{"formula": "L12 ScAl3", "xc": "PET-OMAD-S (machine-learned potential)", "mean linear thermal expansion coefficient at 300 K [10⁻⁶/K]": 14.91, "mean Grüneisen parameter at 300 K": 1.685, "heat capacity at constant pressure at 300 K [J/(mol K)]": 91.28, "entropy at 298.15 K [J/(mol K)]": 95.64, "expt.": "linear thermal expansion coefficient = 16 10⁻⁶/K (polycrystal, 298 to 1173 K, push-rod dilatometry)"}
{"formula": "triclinic LiMoO2", "sg": "P-1", "xc": "r2SCAN, harmonic, at constant volume", "harmonic heat capacity at 298 K by r2SCAN [J/(mol K)]": 73.6}
{"formula": "trigonal CdMgTe2", "sg": "P3m1", "xc": "PBEsol", "entropy at 298.15 K [J/(mol K)]": 173.96}
{"formula": "cubic Ac4Rh3P", "sg": "Pm-3m", "xc": "PBEsol, harmonic, at constant volume", "harmonic heat capacity at 298 K by PBEsol [J/(mol K)]": 195.2}
{"formula": "Tm3ScNi8Sn4", "sg": "Pm-3m", "xc": "PBEsol, quasi-harmonic to first order, at constant pressure, with the electrons' part, if any", "heat capacity at constant pressure at 300 K by PBEsol [J/(mol K)]": 406}
{"formula": "zinc-blende SiGe", "xc": "PET-OMAD-S (machine-learned potential)", "mean linear thermal expansion coefficient at 300 K [10⁻⁶/K]": 3.825, "mean Grüneisen parameter at 300 K": 0.518, "heat capacity at constant pressure at 300 K [J/(mol K)]": 43.30, "entropy at 298.15 K [J/(mol K)]": 51.90}
{"formula": "GaInP2", "sg": "P3m1", "xc": "PET-OMAD-S (machine-learned potential)", "entropy at 298.15 K [J/(mol K)]": 120.92}
{"formula": "cubic NiBiSe", "sg": "P213", "xc": "PBEsol", "lowest optical phonon at the zone centre (negative if imaginary) [cm⁻¹]": 64.68, "mean linear thermal expansion coefficient at 300 K [10⁻⁶/K]": 11.62, "mean Grüneisen parameter at 300 K": 1.657, "heat capacity at constant pressure at 300 K [J/(mol K)]": 74.13, "entropy at 298.15 K [J/(mol K)]": 115.35}
{"formula": "Hf8Pd7BeSn8", "sg": "F-43m", "case": "element: Sn", "xc": "r2SCAN, harmonic", "ratio of the lowest phonon gap's upper edge to its lower (1 if there is no gap) by r2SCAN": 1.04, "zero-point energy by r2SCAN [meV per atom]": 26.8, "vibrational entropy at 298 K by r2SCAN [J/(mol K)]": 886, "mean frequency of Sn's vibrations by r2SCAN [cm⁻¹]": 139, "mean force constant of Sn by r2SCAN [N/m]": 147, "root-mean-square displacement of Sn along one axis at 0 K by r2SCAN [Å]": 0.0341}
{"formula": "cubic Laves phase LaAl2", "sg": "Fd-3m", "xc": "PET-OMAD-S (machine-learned potential)", "lowest optical phonon at the zone centre (negative if imaginary) [cm⁻¹]": 83.21, "mean linear thermal expansion coefficient at 300 K [10⁻⁶/K]": 12.28, "mean Grüneisen parameter at 300 K": 1.245, "heat capacity at constant pressure at 300 K [J/(mol K)]": 71.85, "entropy at 298.15 K [J/(mol K)]": 105.09, "expt.": "heat capacity = 73.71 J/(mol K) (298 K), standard entropy = 23.6 cal/(mol K) (298 K)"}
{"formula": "calcite-type FeBO3", "xc": "harmonic phonons (r2SCAN+U, with PBE+U's Born charges)", "mean phonon frequency by r2SCAN+U [cm⁻¹]": 540, "top of the phonon spectrum by r2SCAN+U [cm⁻¹]": 1344, "zero-point energy by r2SCAN+U [meV per atom]": 100.5, "harmonic heat capacity at 298 K by r2SCAN+U [J/(mol K)]": 77.5}
{"formula": "Mg2CuAl3", "sg": "P63/mmc", "xc": "PET-MAD, by thermodynamic integration", "melting point by a universal potential [K]": 765, "heat of fusion by a universal potential [kJ/mol]": 66.6, "change of volume on melting by a universal potential [%]": 5.5}
{"formula": "KLiTe", "sg": "P4/nmm", "xc": "PET-OMAD-S (machine-learned potential)", "lowest optical phonon at the zone centre (negative if imaginary) [cm⁻¹]": 66.65, "mean linear thermal expansion coefficient at 300 K [10⁻⁶/K]": 34.61, "thermal expansion coefficient across the c axis at 300 K [10⁻⁶/K]": 21.64, "thermal expansion coefficient along the c axis at 300 K [10⁻⁶/K]": 60.54, "mean Grüneisen parameter at 300 K": 1.519, "heat capacity at constant pressure at 300 K [J/(mol K)]": 73.89}
{"formula": "zinc-blende ZnS", "sg": "F-43m", "xc": "LDA", "mean linear thermal expansion coefficient at 300 K [10⁻⁶/K]": 5.839, "mean Grüneisen parameter at 300 K": 0.762, "heat capacity at constant pressure at 300 K [J/(mol K)]": 44.82, "entropy at 298.15 K [J/(mol K)]": 57.24, "expt.": "linear thermal expansion coefficient = 6.36 10⁻⁶/K (zincblende, 300 K), Grüneisen parameter = -0.14 (zincblende, low-temperature limit, from thermal expansion), heat capacity = 46 J/(mol K) (sphalerite), standard entropy = 57.7 J/(mol K) (cubic, 298 K)"}
{"formula": "C14 SrMg2", "sg": "P63/mmc", "xc": "PET-OMAD-S (machine-learned potential)", "lowest optical phonon at the zone centre (negative if imaginary) [cm⁻¹]": 55.05, "mean linear thermal expansion coefficient at 300 K [10⁻⁶/K]": 27.95, "mean Grüneisen parameter at 300 K": 1.558, "heat capacity at constant pressure at 300 K [J/(mol K)]": 75.15, "entropy at 298.15 K [J/(mol K)]": 119.70}
{"formula": "HoPd4Au2Hg", "sg": "I4/mmm", "xc": "PBEsol, harmonic", "ratio of the lowest phonon gap's upper edge to its lower (1 if there is no gap) by PBEsol": 1, "zero-point energy by PBEsol [meV per atom]": 21.1, "vibrational entropy at 298 K by PBEsol [J/(mol K)]": 335.2, "harmonic heat capacity at 298 K by PBEsol [J/(mol K)]": 194.4}
{"formula": "hexagonal Zr5Ti", "sg": "P-62m", "xc": "PBEsol, quasi-harmonic to first order, at constant pressure, with the electrons' part, if any", "heat capacity at constant pressure at 300 K by PBEsol [J/(mol K)]": 149.4}
{"formula": "hexagonal BaSi2", "sg": "P63/mmc", "xc": "PBEsol, quasi-harmonic to first order, at constant pressure, with the electrons' part, if any", "heat capacity at constant pressure at 300 K by PBEsol [J/(mol K)]": 69.6}
{"formula": "AgBr", "sg": "P63/mmc", "case": "element: Ag", "xc": "a learned potential, harmonic, at constant volume, on a structure that the potential relaxed and DFT didn't", "harmonic heat capacity at 298 K by a learned potential [J/(mol K)]": 49.2, "expt.": "AgBr (Fm-3m): heat capacity = 52.4 J/(mol K) (298 K)"}
{"formula": "Ir2ZnAl", "sg": "Fm-3m", "case": "element: Zn", "xc": "PBEsol, harmonic, at constant volume", "harmonic heat capacity at 298 K by PBEsol [J/(mol K)]": 91.6}
{"formula": "cubic NiP2", "xc": "PET-OMAD-S (machine-learned potential)", "lowest optical phonon at the zone centre (negative if imaginary) [cm⁻¹]": 147.8, "mean linear thermal expansion coefficient at 300 K [10⁻⁶/K]": 8.622, "mean Grüneisen parameter at 300 K": 1.576, "heat capacity at constant pressure at 300 K [J/(mol K)]": 63.51, "entropy at 298.15 K [J/(mol K)]": 59.94, "expt.": "heat capacity = 66.96 J/(mol K) (cubic pyrite type, ceramic, 303.64 K, calorimetry with 4He cooling); NiP2 (C2/c): standard entropy = 73.3 J/(mol K) (298 K)"}
{"formula": "rhombohedral Ba2NI", "sg": "R-3m", "case": "element: Ba", "xc": "PBEsol, harmonic", "ratio of the lowest phonon gap's upper edge to its lower (1 if there is no gap) by PBEsol": 1, "zero-point energy by PBEsol [meV per atom]": 20.7, "vibrational entropy at 298 K by PBEsol [J/(mol K)]": 181.6, "harmonic heat capacity at 298 K by PBEsol [J/(mol K)]": 96.4, "mean frequency of Ba's vibrations by PBEsol [cm⁻¹]": 84, "root-mean-square displacement of Ba along one axis at 298 K by PBEsol [Å]": 0.116}
{"formula": "orthorhombic SrCaTi2O6", "sg": "Pmc21", "xc": "a learned potential, harmonic, on a structure that the potential relaxed and DFT didn't", "ratio of the lowest phonon gap's upper edge to its lower (1 if there is no gap) by a learned potential": 1.21, "zero-point energy by a learned potential [meV per atom]": 64.3, "vibrational entropy at 298 K by a learned potential [J/(mol K)]": 195}
{"formula": "zinc-blende CdS", "xc": "PBEsol", "mean Grüneisen parameter at 300 K": 0.450, "heat capacity at constant pressure at 300 K [J/(mol K)]": 46.32, "entropy at 298.15 K [J/(mol K)]": 72.48, "expt.": "CdS (P63mc): Grüneisen parameter = 0.49 (298 K), heat capacity = 47.6 J/(mol K) (300 K); CdS (greenockite, P63mc): standard entropy = 72.2 J/(mol K) (298.15 K)"}